HSE06 predicts that K1 O5 Rb3 Sb2 [Cm] has a theoretical minimum direct band gap of 4.07 eV, a theoretical electronic band gap E_g with SOC included of 4.06 eV and a theoretical smallest direct gap including spin–orbit coupling (SOC) of 4.06 eV.
HSE06 gives alpha-germanium(II) telluride [R3m] a theoretical minimum direct band gap of 0.96 eV and a theoretical electronic band gap E_g with SOC included of 0.63 eV. Experiment gives it an optical gap of 0.8 eV (crystalline, approximate absorption edge, probably Burstein-shifted above the true gap).
HSE06 predicts that Cl6 Cs2 Li1 U1 [Fm-3m] has a theoretical minimum direct band gap of 3.18 eV.
HSE06 gives Al1 Be2 Li1 O4 [I-4] a theoretical minimum direct band gap of 7.78 eV.
HSE06 predicts that C9H6O [P212121] has a theoretical minimum direct band gap of 3.42 eV and a theoretical electronic band gap E_g with SOC included of 3.27 eV.
HSE06+D3 predicts that RbCOF3 (rubidium trifluoromethanolate) [P2_1/c] has a theoretical minimum direct band gap of 8.25 eV, a mass per unit volume of 3.05 g cm⁻³ and a formation energy ΔE_cp relative to the most competing phases of -2 meV/atom.
HSE06 predicts that 27R-carborundum [R3m] has a theoretical minimum direct band gap of 4.20 eV, a mass per unit volume of 3.24 g cm⁻³ and a formation energy ΔE_cp relative to the most competing phases of -276 meV/atom. Experimentally, it has a density of 3.21 g/cm³ (27R). Experimentally, SiC (3C, F-43m) has a smallest direct gap of 6.0 eV (298 K).
HSE06 predicts that MnAl2Sb2(PO4)6 [P21/c] has a theoretical minimum direct band gap of 4.20 eV and a theoretical electronic band gap E_g with SOC included of 4.21 eV.
r²SCAN predicts that As2 Cd1 O7 Ra1 [P-1] has a theoretical minimum direct band gap of 3.45 eV and a theoretical electronic band gap E_g with SOC included of 3.38 eV.
r2SCAN+rVV10 gives Ga3 P4 [P1] a theoretical minimum direct band gap of 0.74 eV.
HSE06 gives Br10 Ni1 Y6 [P-1] a theoretical minimum direct band gap of 0.96 eV and a theoretical electronic band gap E_g with SOC included of 0.85 eV.
HSE06 gives Ba3Ca4Sn4 [Immm] a theoretical minimum direct band gap of 0.47 eV, a theoretical electronic band gap E_g with SOC included of 0.33 eV and a theoretical smallest direct gap including spin–orbit coupling (SOC) of 0.42 eV.
r²SCAN gives Ru1 S3 U1 [Pnma] a theoretical minimum direct band gap of 0.41 eV and a theoretical electronic band gap E_g with SOC included of 0.34 eV.
HSE06 gives C3 Ca2 [Pa-3] a theoretical minimum direct band gap of 2.98 eV.
r2SCAN+U gives RbMgCl3 [P63/mmc] a theoretical minimum direct band gap of 5.87 eV.
HSE06 predicts that Ba2FeAs2O6 [C2/m] has a theoretical minimum direct band gap of 3.12 eV.
HSE06 gives Ni3 O16 Te2 Ti3 [Cm] a theoretical minimum direct band gap of 1.64 eV and a theoretical electronic band gap E_g with SOC included of 1.64 eV.
r2SCAN+rVV10 gives C15H18BrNO4S [P2_1] a theoretical minimum direct band gap of 4.00 eV.
HSE06 predicts that Ag1 In1 S1 Se1 [Cc] has a theoretical minimum direct band gap of 1.22 eV.
HSE06 gives Ca1 Co2 O4 [P2/m] a theoretical minimum direct band gap of 3.96 eV.
HSE06 gives As2 Gd1 O2 Pr1 Zn2 [P4mm] (remark: 4f levels left out) a theoretical minimum direct band gap of 1.67 eV.
GW (G0W0@r2SCAN) gives Ca2V2O7 (calcium pyrovanadate) [C2/m] a theoretical minimum direct band gap of 5.76 eV, a quasiparticle renormalization factor Z at the VBM of 0.74 and a quasiparticle renormalization factor Z at the CBM of 0.75. In experiments on Ca2V2O7 (P-1), the band gap is 2.67 eV (powder, UV-visible absorption edge).
HSE06 gives As2 Fe3 Ti2 [R3m] a theoretical minimum direct band gap of 1.83 eV and a theoretical electronic band gap E_g with SOC included of 1.73 eV.
HSE06 with spin-orbit coupling predicts that Hg7InS6Cl5 [P-1] (on the r2SCAN structure) has a theoretical minimum direct band gap of 2.52 eV.